DFT results

| crystal | symmetry | system | method | remark | result | measured |
|---|---|---|---|---|---|---|
| Rb6O5AsCl | F-43m | - | r²SCAN+rVV10 | - | average Bader volume per Rb atom 30.0 Å^3; average Bader volume per As atom 8.3 Å^3; average Bader volume per O atom 19.6 Å^3; average Bader volume per Cl atom 50.0 Å^3 | - |
| In3P2As | Pmm2 | - | DFT (r2SCAN) | - | E_form -0.4 eV atom⁻¹ | - |
| SnHg2SiAs4 | Ama2 | - | DFT (PBEsol) | - | density 6.646 g/cm3; average nearest-neighbor distance 2.489 Å; lattice parameter a 8.502 Å; lattice constant b 8.436 Å; c-axis lattice parameter 11.81 Å | - |
| BaPt2S4 (barium platinum sulfide) | P21/m | - | r²SCAN + SOC | The undoped crystal's own electrons and holes change the coefficient by 10 μV/K or more up to 10¹⁸ per cm³ at 900 K, and the second set's often at heavier doping and lower temperature too. Those values hang on the gap, and on giving electrons and holes the same relaxation time. r2SCAN usually makes a gap too narrow. HSE06 gives these bands a gap of 2.12 eV | intrinsic electrical conductivity divided by the relaxation time at 900 K 0.0022 ×10¹⁸ per Ω m s | - |
| TiSn3O8 (titanium tin oxide) | Immm | native Ti interstitial, in the growth that favours it most | r²SCAN with HSE06 band edges | further charges may be stable | charge-state +4 formation energy (EF at the VB maximum) -7.05 eV; charge-state +3 formation energy (EF at the VB maximum) -4.74 eV | - |
| Rb14Ba2O9 | P-3 | - | r²SCAN+rVV10 | - | principal EFG component Vzz at the Ba site -2.12 ×10²¹ V/m²; asymmetry parameter of the electric field gradient at Ba 0.00; size of the Ba NMR quadrupolar coupling CQ 12.1 MHz; highest nuclear quadrupole resonance frequency of barium 6.06 MHz | - |
| Ti2TaS6 (titanium tantalum sulfide) | C2/m | - | r²SCAN+rVV10 | - | volume per atom 19 Å^3/atom | - |
| ZnCu2SiSe2S2(30-1) | C2 | - | DFT (r2SCAN) | - | specific surface energy 0.5 J/m² | - |
| Sr5Ga6O14 (strontium gallium oxide) | P21/c | - | DFT (r2SCAN) | - | ⟨q_Bader⟩(Sr) 1.63 e; ⟨q_Bader⟩(Ga) 1.88 e; ⟨q_Bader⟩(O) -1.39 e | - |
| Ba2CaCu3F14 (barium calcium copper fluoride) | C2/c | - | r²SCAN shifted to the HSE06 gap | - | calculated energy difference ΔE (absorption onset minus band gap) 0.00 eV; direct absorption onset at α = 10 μm⁻¹ 2.05 eV; theoretical maximum power conversion efficiency of a 0.5 μm thick solar cell from direct absorption 13.9 % | - |
| PbCu2O3 (lead copper oxide) | Cmmm | - | DFT (LDA) | - | volume per atom 13 Å^3/atom | - |
| Rb2PdHg2Cl8 (rubidium palladium mercury chloride) | C2/m | - | PET-OMat-S (machine-learned potential) | - | volume per atom 32 Å^3/atom | volume 27.85 Å³/atom (diffraction) |
| KTlCeBr6 | P42nm | - | r²SCAN+rVV10 | - | principal EFG component Vzz at the K site 0.30 ×10²¹ V/m²; asymmetry parameter of the electric field gradient at K 0.20; size of the K NMR quadrupolar coupling CQ 0.434 MHz; highest nuclear quadrupole resonance frequency of potassium 0.218 MHz; principal EFG component Vzz at the Tl site 2.43 ×10²¹ V/m²; asymmetry parameter of the electric field gradient at Tl 0.18 | - |
| La2AgAu4Al3 | P-4m2 | - | DFT (r2SCAN) | - | Au 5d electron count per atom (filled states) 9.6; centre of gravity of the occupied Au 5d states with respect to the Fermi energy -5.21 eV; Al 3p electron count per atom (filled states) 2.4; centre of gravity of the occupied Al 3p states with respect to the Fermi energy -2.88 eV | - |
| InGeSe | R-3m | hole carriers | HSE06 + SOC | - | maximum PF/τ at 300 K 4.7 ×10¹⁰ W/(m K² s); maximum PF/τ at 600 K 12 ×10¹⁰ W/(m K² s); maximum PF/τ at 900 K 19 ×10¹⁰ W/(m K² s) | - |
| ZrCu | Pm-3m | - | r²SCAN, from the Fermi surface | - | mean plasma energy ħω_p 4.60 eV | - |